Computed values

## bayerite Al(OH)3
r2SCAN+rVV10 results
mean Al Bader volume: 3.2 Å3
mean O Bader volume: 13.7 Å3
mean H Bader volume: 1.8 Å3

## BaCl2 [P63/mmc], (11-23) surface
r2SCAN+rVV10 results
remark: perhaps lowered by a distortion
E_surf: 0.35 J m⁻²

## MgCu2-type YbFe2
r2SCAN meta-GGA results
partial DOS of Yb 5d states at EF per eV and Yb atom: 0.64
partial DOS of Yb 4f states at EF per eV and Yb atom: 0.67
partial DOS of Fe 3d states at EF per eV and Fe atom: 0.64

## trigonal Pb2SnS2Te [P-3m1]
GGA-PBEsol results
bulk modulus K: 53 GPa

## triclinic SrAgW2O8 [P-1]
r2SCAN meta-GGA results
magnetization M: 0.00 μB per atom

## SrAuZnSi2 [I-4m2]
r2SCAN meta-GGA results
electronic density of states N(EF) with SO coupling: 0.22 per eV per atom

## monoclinic YSc2AlN4 [Cm]
optB88-vdW results
computed bandgap energy: 0.44 eV

## trigonal InGa5Bi6 [P3m1]
r2SCAN meta-GGA results
remark: without LO-TO splitting
highest phonon wavenumber at q = 0 (without LO–TO splitting): 186 cm-1

## IrBi2 [C2/m]
r2SCAN+rVV10 results
second-order elastic constant C44: 33.0 GPa
second-order elastic constant C55: 8.4 GPa
second-order elastic constant C66: 22.6 GPa
second-order elastic constant C15: -0.4 GPa
second-order elastic constant C25: -11.9 GPa
second-order elastic constant C35: -9.7 GPa

## tetragonal ordered K0.5Na0.5LaVO4 [P4mm]
r2SCAN meta-GGA results
G: 44 GPa
Young's modulus (Y): 112 GPa

## rhombohedral Sc4Co3 [R-3m]
SevenNet-0 (machine-learned potential) results
average volume per atom: 17.3 Å³/atom

## Sr3P2 [P-3m1]
PET-OMAD-S (machine-learned potential) results
lowest ω_opt(Γ) (< 0 if imaginary): 105.4 cm-1

## tetragonal NbW2Ir3 [P4/mmm]
r2SCAN meta-GGA results
average volume per atom: 15.2 Å³/atom

## monoclinic KPrSiSe4 [P21]
r2SCAN+rVV10 and r2SCAN results
second-order elastic constant C11: 58.3 GPa
second-order elastic constant C12: 15.1 GPa
second-order elastic constant C13: 13.6 GPa
second-order elastic constant C22: 54.9 GPa
second-order elastic constant C23: 10.3 GPa
second-order elastic constant C33: 37.1 GPa

## BaPtAl3 [I4mm]
r2SCAN meta-GGA results
second-order elastic constant C11: 122 GPa
second-order elastic constant C12: 31.7 GPa
second-order elastic constant C13: 59.9 GPa
second-order elastic constant C33: 121 GPa
second-order elastic constant C44: 46.3 GPa
second-order elastic constant C66: 28.6 GPa

## orthorhombic ordered GaAs0.6Sb0.4 [Imm2]
r2SCAN meta-GGA results
a: 4.146 Å
b-axis length: 20.73 Å
c: 5.832 Å
theoretical density: 5.412 g/cm^3
mean distance to the closest neighbouring atom: 2.489 Å

## strontianite (SrCO3) [Pnma]
r2SCAN+D3 results
E_f: -2.50 eV/atom
expt.: formation enthalpy -1218.4 kJ/mol, or -2.5255 eV/atom (298 K)

## orthorhombic KAu4Sn6 [Fddd]
r2SCAN meta-GGA results
average volume per atom: 24.7 Å³/atom
expt.: volume 23.98 Å³/atom (293 K, diffraction)

## Cs2CuVTe3S [P-1]
HSE06 hybrid DFT results
computed lowest direct bandgap: 1.54 eV
computed energy gap including spin-orbit interaction: 1.47 eV

## WIrCu [P4/nmm]
GGA-PBEsol results
density of electronic states g(E) within roughly 0.2 eV on either side of the Fermi level: 0.678 states/eV per atom
Hill shear modulus: 107.3 GPa
modulus of elasticity (Hill average): 283.5 GPa
C11: 483.6 GPa
C12: 133.3 GPa
C13: 215.8 GPa

## triclinic NaHSe2 [P1]
r2SCAN meta-GGA results
E above hull: 72 meV/atom
cohesive energy per atom: 2.57 eV/atom
theoretical density: 3.25 g/cm^3

## monoclinic Fe2Co3Ni4 [C2/m]
r2SCAN meta-GGA results
electric field gradient Vzz at Fe: 0.17 ×10²¹ V/m²
asymmetry parameter of the electric field gradient at Fe: 1

## F-43m ZnTe(110) on P63/mmc Na3As(0001)
r2SCAN+rVV10 with HSE06 band edges results
VBO (film − the substrate): -1.02 eV
CBO (film − the substrate): 0.294 eV

## monoclinic NbSbO5 [C2/c]
r2SCAN shifted to the HSE06 gap results
long-wavelength index of refraction: 2.11
high-frequency dielectric constant ε∞: 4.47
RI at 589 nm: 2.17
double refraction at long wavelengths: 0.250
birefringence (λ = 589 nm): 0.282
V-number: 27

## pyrochlore La2Sn2O7(100) grown on cubic GaP(100)
r2SCAN+rVV10 results
minimum distance across the interface d_min: 1.90 Å

## amorphous Ta72Al28 oxide
r2SCAN+rVV10 results
remark: a learned potential made the glass
Cahill-Pohl minimum thermal conductivity at room temperature: 0.80 W/(m·K)
high-temperature k_min from the Cahill model: 0.86 W/(m·K)
vL: 4.23 km s⁻¹
transverse elastic wave velocity: 2.34 km s⁻¹

## monoclinic Tl2PdHgCl6 [C2/m]
HSE06 hybrid DFT results
computed minimum direct energy gap: 2.950 eV

## cubic MgFe4P12 [Im-3]
r2SCAN meta-GGA results
unscreened Drude plasma energy: 1.56 eV
opaque-surface solar absorptance α_sol: 58 %
luminous transmittance of a 10 nm thick film: 30 %
average interband dielectric loss factor ε″ over the 800–2500 nm band: 11

## rhombohedral Rb4MgF6 [R-3c], temp. 300 K
r2SCAN meta-GGA results
intragrain lattice thermal conductivity along a for a grain size of 100 nm: 0.74 W/(m·K)
lattice thermal conductivity along the b axis within a single 100 nm grain: 0.74 W/(m·K)
κL along c in a single 100 nm grain: 1.0 W/(m·K)

## orthorhombic ordered Ga0.5Al0.5As0.75Sb0.25 [Fmm2]
PET-MAD-S 1.6 (machine-learned potential) results
lowest ω_opt(Γ) (< 0 if imaginary): 80.74 cm-1
mean κ_lat (T = 300 K): 26.81 W/(m·K)
orientation-averaged phonon thermal conductivity at room temperature for isotopically pure material: 27.29 W/(m·K)

## orthorhombic Cu2SiSe3 [Cmc21]
N12 results
electron band mass: 0.12 m_e

## BeZn4SSe4 [R3m]
optB88-vdW results
remark: doubtful: it includes the strain energy of another functional's geometry
E_f: -0.77 eV/atom